DFT results

## Cr3 Sn5 Y2 (space group Cmcm, No. 63)
DFT (r2SCAN) results
cell volume per atom: 22.4 Å³ per atom

## Hg1 Se2 Zn1 (space group I-42d, No. 122)
DFT (r2SCAN) results
cell volume per atom: 25.8 Å³ per atom

## wurtzite zinc sulfide, -1% (10-10) biaxial strain
Stillinger-Weber (force field) results
cell volume per atom: 19.6 Å³ per atom
expt.: unstrained ZnS (P63mc): volume 19.81 Å³/atom (diffraction)

## Ag1 Ba2 N1 (space group Cmcm, No. 63)
DFT-PBEsol results
cell volume per atom: 26.9 Å³ per atom

## F6 Ga1 Li1 Rb1 (space group Imma, No. 74)
DFT (r2SCAN) results
cell volume per atom: 13.9 Å³ per atom

## As2 In5 N2 Sb1 (space group R3m, No. 160)
DFT-PBEsol results
cell volume per atom: 23.7 Å³ per atom

## Al8 Fe3 Ru4 (space group R-3m, No. 166)
DFT (r2SCAN) results
cell volume per atom: 13.6 Å³ per atom

## barium zinc fluoride (space group Cmc21, No. 36)
DFT (r2SCAN) results
cell volume per atom: 14.8 Å³ per atom
expt.: volume 14.93 Å³/atom (290 K, diffraction)

## C7H5Br2NO2 (space group P-1, No. 2), uniaxially strained by -1% along [001]
rVV10 results
cell volume per atom: 12.0 Å³ per atom
expt.: unstrained C7H5Br2NO2 (P-1): volume 12.35 Å³/atom (293 K, diffraction)

## C5 Hf1 Ta2 Ti1 V1 (space group Pm, No. 6), +1.6% (001) biaxial strain
MACE-MPA-0 (machine-learned potential) results
cell volume per atom: 11.1 Å³ per atom

## C2H6Hg (space group P21/c)
r2SCAN+D3(BJ)-ATM+SOC results
cell volume per atom: 10.8 Å³ per atom

## Ba3 Mg4 Sr1 (space group Im-3m, No. 229)
DFT-PBEsol results
cell volume per atom: 38.2 Å³ per atom

## C15H14N2O6 (space group P-1, No. 2)
r2SCAN+rVV10 results
cell volume per atom: 8.7 Å³ per atom

## Cd1 S4 Zn3 (space group P-4m2, No. 115)
DFT (r2SCAN) results
cell volume per atom: 20.9 Å³ per atom

## Mn2 Mo1 N1 (space group R3m, No. 160), +2% (11-20) biaxial strain
DFT (r2SCAN) results
remark: doubtful
cell volume per atom: 11.7 Å³ per atom

## Pd6Bi2P (space group Fm-3m)
DFT (r2SCAN) results
cell volume per atom: 17.8 Å³ per atom

## In3GaAlSb5 (space group Cm)
DFT (LDA) results
cell volume per atom: 31.3 Å³ per atom

## Al4 Hf1 Ta2 (space group I4/mmm, No. 139)
rev-vdW-DF2 results
cell volume per atom: 17.4 Å³ per atom

## Cu1 Ni1 Rh1 Si1 (space group F-43m, No. 216)
PET-OMat-S (machine-learned potential) results
cell volume per atom: 12.0 Å³ per atom

## chalcopyrite zinc tin antimonide, uniaxially strained by -3% along [110]
PET-MAD-S 1.6+D3(BJ) (machine-learned potential) results
cell volume per atom: 30.4 Å³ per atom

## Lu2ZrO5 (space group P21/c)
DFT (r2SCAN) results
cell volume per atom: 12.9 Å³ per atom

## RhZn2Al (space group I4/mmm)
DFT (r2SCAN) results
cell volume per atom: 13.6 Å³ per atom

## Bi1 O1 Se1 (space group I4/mmm, No. 139), at 2 gigapascals
DFT-PBEsol results
cell volume per atom: 19.8 Å³ per atom

## Ca7 Mg6 Si14 (space group P6/mmm, No. 191)
DFT (r2SCAN) results
cell volume per atom: 22.5 Å³ per atom